DFT results

crystal & symmetry & case & method & remark & result & lab value \\
\hline
Fe$_{3}$MnMo$_{2}$ & P6$_{3}$/mmc & - & r2SCAN & - & formation energy from the elements 0.14 eV/atom & - \\
La4CoInTe & Cmcm & - & r2SCAN & - & Te 5p partial density of states at the Fermi level per eV per Te atom 0.034 & - \\
Al$_{3}$Ni$_{4}$Si$_{2}$ & R-3m & He$_{\mathrm{i}}$ defect & r2SCAN & - & binding energy of a single interstitial He atom -1.64 eV; change in cell volume induced by one extra helium atom 4.3 Å³; M$_{tot}$(host cell + one He atom) − M$_{tot}$(host cell) 0.00 μ_B & - \\
Zn$_{2}$Pt$_{6}$N & P4/mmm & - & SevenNet-0 (machine-learned potential) & doubtful: it relaxed to a cell whose proportions differ from the given one's by over 8% & G$_{Hill}$ 53.79 GPa; VRH-averaged elastic modulus E 151.7 GPa; stiffness matrix element C11 574.7 GPa; stiffness matrix element C12 272.1 GPa; stiffness matrix element C13 168.3 GPa; stiffness matrix element C33 315.5 GPa & - \\
Sn$_{2}$NaAgF$_{6}$ & R3 & - & SevenNet-0 (machine-learned potential) & - & wavenumber of the lowest-lying optical phonon at the Brillouin zone centre (negative if imaginary) 57.72 cm-1 & - \\
C$_{4}$H$_{8}$Cl$_{3}$MoO$_{2}$ & P-1 & - & r2SCAN+rVV10 shifted to the HSE06 gap & - & absorption threshold for vertical transitions at α = 1 μm⁻¹ 2.88 eV; theoretical energy difference ΔE (absorption onset minus band gap) 0.01 eV; absorption threshold for vertical transitions at α = 10 μm⁻¹ 4.40 eV; absorption coefficient at 589 nm from direct transitions 0.00 per μm; theoretical maximum power conversion efficiency of a 0.5 μm thick solar cell from direct absorption 3.1 % & - \\
MgCN$_{2}$ & R-3m & -1% uniaxial strain along [0001] & GW (G0W0@PBE) & - & theoretical bandgap 6.22 eV & - \\
B2 AlRu & - & - & r2SCAN & - & average linear TEC at T = 1000 K 9.1 ×10⁻⁶ K⁻¹; average linear TEC at T = 1300 K 9.3 ×10⁻⁶ K⁻¹ & - \\
Mg6AgGa5 & Cmmm & - & r2SCAN & - & ħω_p 7.76 eV; Fermi-surface rms average of v$_{F}$ 11.5 ×10⁵ m/s; bulk resistivity × electron mean free path 10.1 ×10⁻¹⁶ Ω m²; ħω_p,min 7.48 eV; maximum plasma frequency 8.02 eV; best-axis ρλ 9.62 ×10⁻¹⁶ Ω m² & - \\
HGaO$_{2}$ & P1 & on the lattice of HFeO2 & HSE06 & - & theoretical bandgap 4.90 eV & HGaO2 (Pnma): band gap = 4.9 eV (nanostructure, UV-vis absorption) \\
CuZr$_{8}$ & I4/mmm & - & r2SCAN & - & reflectance dip wavelength 530 nm; reflectance at the dip 53 % & - \\
rock salt NaCl & Fm-3m & on the r2SCAN structure & LC-ωPBE & - & theoretical smallest direct band-gap energy E$_{g}$,dir 12.00 eV & band gap = 8.5 eV (NaCl structure, approximate value) \\
Ba2RhP & Amm2 & - & r2SCAN+rVV10 & - & color coordinate L* 71; a* -2; CIELAB b* -3; CIELAB chroma C* 3 & - \\
B2 CoZr & Pm-3m & no spin & r2SCAN & - & ρ 7.89 g cm⁻³; cohesive energy E$_{c}$ 5.33 eV/atom; Fermi-level density of states 1.161 per eV per atom & CoZr (Pm-3m): density = 7.7 g/cm³ \\
Fm-3m MnSe(100) on Fd-3m Ge(100) & - & - & r2SCAN+rVV10 & - & work of separation W$_{sep}$ 0.997 J/m^2; closest atomic contact across the interface 2.63 Å; dipole-induced potential shift at the interface -0.682 eV & - \\
CaLaYCu6 & P6/mmm & - & HSE06 & - & N(E) within ~0.4 eV of E$_{F}$ 0.516 states/eV per atom & - \\